Calculated properties

Calculations on tetragonal TiTa2Pt [P4_2/mmc] with r2SCAN meta-GGA yield a density of electronic states at εF of 0.43 per eV per atom.
Calculations on orthorhombic GeAsSe (001) covered by orthorhombic ZrO2 (100) with r²SCAN+rVV10 yield a W_sep of 0.483 J/m², a shortest nearest-neighbor distance across the interface of 2.94 angstrom and an interface dipole Δ of 0.823 eV.
With r²SCAN+rVV10, we obtain for orthorhombic CsCuHfSe2S [Cmcm] an electric field gradient Vzz at Se of 5.29 ×10²¹ V/m², an asymmetry parameter of the electric field gradient at Se of 0.64, an electric field gradient Vzz at S of -2.30 ×10²¹ V/m², an asymmetry parameter of the electric field gradient at S of 0.83, a S quadrupolar coupling constant CQ (absolute value) of 3.87 MHz and a S NQR frequency ν_NQR (highest line) of 2.15 MHz.
Calculations on tetragonal Pd2ZnIn [P4/mmm] with r2SCAN meta-GGA yield a Pd-4d N(EF) per eV per Pd atom of 0.25, a Zn-3d N(EF) per eV per Zn atom of 0.007, an In-5s N(EF) per eV per In atom of 0.083 and an In-5p N(EF) per eV per In atom of 0.46.
Calculations on a neutral vacancy on the iridium sublattice (12-fold site) in hexagonal HfIr6Si4 [P-6m2] (pure-element reservoirs, 33-atom supercell) with PET-OMat-S (machine-learned potential) yield a ΔEf of 1.70 eV.
With r²SCAN + SOC, we obtain for conduction electrons in HoD3-type thulium trihydride (remark: The undoped crystal's own electrons and holes change the coefficient by 10 μV/K or more up to 10¹⁹ per cm³ at 300 K, up to 10²⁰ at 600 K and up to 10²⁰ at 900 K, and the second set's often at heavier doping and lower temperature too. Those values, of which some even have their sign reversed, hang on the gap, and on giving electrons and holes the same relaxation time. r2SCAN can close a real gap. In the DFT code and without spin-orbit coupling, HSE06 gives these bands a gap of 0.12 eV) a peak thermoelectric power factor per relaxation time at 300 K of 1.9 ×10¹⁰ W/(m K² s), a peak thermoelectric power factor per relaxation time at 600 K of 6.0 ×10¹⁰ W/(m K² s) and a peak thermoelectric power factor per relaxation time at 900 K of 11 ×10¹⁰ W/(m K² s).
With DFT (PBEsol), we obtain for orthorhombic NiAu2CuSn2 [Immm] (under uniaxial strain of +1.5% in the [001] direction) a mean atomic volume of 17.3 Å³ per atom.
Calculations on Cmc21 Si2N2O(100) on R-3 CaSnO3(0001) with r²SCAN+rVV10 yield a shortest nearest-neighbor distance across the interface of 2.30 angstrom.
Calculations on triclinic Hf2ON2 [P1] with r2SCAN meta-GGA yield a shortest Hf–N bond length of 2.08 angstrom and a shortest Hf–O bond length of 2.12 angstrom.
With r2SCAN meta-GGA, we obtain for rhombohedral Ta2V3Al [R-3m] a K0 of 193 GPa.
With r2SCAN meta-GGA, we obtain for Y3Mg3PdCu2 [P-62m] an Y-4d N(EF) per eV per Y atom of 1.66, a Pd-4d N(EF) per eV per Pd atom of 0.18 and a Cu-3d N(EF) per eV per Cu atom of 0.10.
Calculations on (GeO2)0.58(SiO2)0.42 glass with r²SCAN+rVV10 (remark: a learned potential made the glass) yield an optical relative permittivity ε_opt of 2.39 and a total static dielectric constant of 4.73.
With HSE06 hybrid DFT, we obtain for Bi2Se2Te [Immm] a calculated energy band gap of 0.88 eV. When Bi2Se2Te (alloy, R-3m) is measured, the band gap is 0.25 eV (ARPES at 10-80 K).
Calculations on monoclinic CsCr5S8 [C2/m] (temperature: 600 K) with r2SCAN meta-GGA yield a κph of 3.4 W/(m K), an isotope-pure lattice thermal conductivity (LTC) of 3.4 W/(m K), a phonon thermal conductivity for a grain size of 100 nm of 2.8 W/(m K), a lattice heat diffusivity of 1.6 mm²/s, a CV of 2.08 MJ/(m³ K) and a heat-capacity-weighted anharmonic linewidth (% of frequency) of 1.8.
With r2SCAN meta-GGA, we obtain for trigonal LaMnSbO6 [P-31c] a K0 of 152 GPa.
Calculations on MgCd [Pmma] with r2SCAN meta-GGA yield a hyperbolic bandwidth of 0.00 eV and an average interband contribution to Im(ε) in the 800–2500 nm range of 65.